First-principles data

compound & symmetry & case & lab value & theory & remark & result \\
\hline
Y2Cu2In & P4/mbm & - & - & r2SCAN, from the optical spectrum & - & plasma energy of the free electrons 3.98 eV \\
tungsten cobalt phosphide (WCoP) & Pnma, no. 62 & - & - & DFT-r2SCAN & - & density 12.68 g/cm³; energy above competing phases 7 meV/atom; cohesive energy 5.73 eV/atom; states at Fermi level 0.37 per eV per atom \\
KNO & C2/c, no. 15 & - & - & DFT-HSE06 & - & calculated band gap 4.9 eV \\
GeSi3 & P-4m2 & +2.4% biaxial strain in the (110) plane & - & DFT-r2SCAN & - & energy relative to the unstrained cell 12.29 meV/atom; mean in-plane stress, positive in tension 3.911 GPa \\
cesium calcium molybdenum fluoride (CsCaMoF$_5$) & Pmmm, no. 47 & - & - & r2SCAN+U & - & volume 22 Å³ per atom \\
cadmium telluride (CdTe) & - & - & Poisson's ratio 0.41 (zincblende), longitudinal speed of sound 3.4 km/s (zincblende, 300 K), transverse speed of sound 1.7 km/s (zincblende, 300 K), Debye temperature 164 K (from elastic constants) & DFT-PBEsol & - & Poisson's ratio (Hill average) 0.349; longitudinal speed of sound in a polycrystal 3.210 km/s; transverse speed of sound in a polycrystal 1.544 km/s; elastic Debye temperature 159.2 K \\
Ti$_3$CN$_2$ & I4/mmm, no. 139 & - & - & DFT-PBEsol & - & density of states within about 0.2 eV of the Fermi level 0.344 states/eV per atom; Drude plasma energy (mean over directions) 6.268 eV; Drude plasma energy (in the basal plane) 6.755 eV; Drude plasma energy (along c) 5.156 eV; resistivity times mean free path, ρλ (mean over directions) 8.289 10⁻¹⁶ Ω m²; resistivity times mean free path, ρλ (in the basal plane) 7.282 10⁻¹⁶ Ω m² \\
Cs2PtI4 & P4/mmm & - & - & r2SCAN+rVV10 & - & calculated band gap 1.6 eV \\
Mg2CoO4 & Fd-3m & - & - & r2SCAN+U & - & volume 10 Å³ per atom \\
MoP2O8 & P1 & - & - & the learned potential PET-MAD, at its own relaxed structure and not DFT's & - & volume in a learned potential, at its own relaxed structure 13.90 Å³ per atom; formation energy in a learned potential, at its own relaxed structures -2.141 eV per atom; energy above rivals in a learned potential, at its own relaxed structures 32 meV per atom \\
Zr$_2$TaC$_2$N & P3m1, no. 156 & - & - & DFT-r2SCAN & - & elastic constant C33 475.9 GPa; elastic constant C44 192.0 GPa; Drude plasma energy (mean over directions) 5.008 eV; Drude plasma energy (in the basal plane) 5.338 eV; Drude plasma energy (along c) 4.272 eV; resistivity times mean free path, ρλ (mean over directions) 12.73 10⁻¹⁶ Ω m² \\
lanthanum ruthenium germanide (LaRu$_2$Ge$_2$) & I4/mmm, no. 139 & - & - & DFT-r2SCAN & - & volume 19 Å³ per atom \\
Pd$_2$Te$_4$Se$_3$ & P31m, no. 157 & wavelength: 633, thickness: 10 & - & DFT-r2SCAN & - & least plasma energy over polarisations 5.78 eV; ratio of the second-greatest to the greatest of the three principal plasma energies 0.94; reflectance at 633 nm 74 %; plasmonic quality −ε1/ε2 at 633 nm 0.85; lightness L* 90; redness a* -2 \\
Zr6OsPb2 & P-62m & - & - & r2SCAN with the coupling to phonons & - & Sommerfeld coefficient γ in r2SCAN 51.96 mJ/(mol K²) \\
TaRhCo$_2$ intermetallic & P4/mmm, no. 123 & - & - & MACE-MPA-0 (machine-learned potential) & - & lowest optical phonon at the zone centre (negative if imaginary) 111.8 cm⁻¹ \\
RbMgBi intermetallic & P4/nmm, no. 129 & - & - & r2SCAN+rVV10 & - & volume 35 Å³ per atom \\
(11$\bar{2}$0) SbTiO$_3$ surface & R3m, no. 160 & d$_{slab}$ = 8.5 Å & - & MACE-MPA-0 (machine-learned potential) & - & surface energy 0.1 J/m² \\
P$_2$S$_2$F$_3$ & Cm, no. 8 & - & - & DFT-HSE06 & - & calculated band gap 4.1 eV \\
iridium (Ir) & - & - & volume 14.15 Å³/atom (diffraction) & DFT-PBE & - & volume 14 Å³ per atom \\
potassium cobalt indium hydride (K$_2$CoInH$_6$) & Fm$\bar{3}$m, no. 225 & - & - & DFT-HSE06 & - & calculated least direct gap 1.55 eV \\
Li$_2$PtIn intermetallic & F$\bar{4}$3m, no. 216 & - & - & DFT-r2SCAN & - & density 8.49 g/cm³; cohesive energy 3.44 eV/atom; states at Fermi level 0.34 per eV per atom \\
rhombohedral aluminum carbide & - & uniaxially strained by +0.75% along [0001] & Al4C3 (R-3m): highest zone-centre phonon 864 cm⁻¹ (the highest of six Raman-active modes, at room temperature, by Raman spectroscopy, on a powder) & DFT-PBEsol & without LO-TO splitting & highest zone-center phonon frequency 844 cm⁻¹ \\
defect chalcopyrite CdGa2Se4 & I-4 & - & volume 25.28 Å³/atom (diffraction) & PET-OMAD-S (machine-learned potential) & - & volume 25 Å³ per atom \\
B2 AuZn & Pm-3m & -0.5% uniaxial strain along [111] & - & MACE-MPA-0 (machine-learned potential) & without LO-TO splitting & highest zone-center phonon frequency 129 cm⁻¹ \\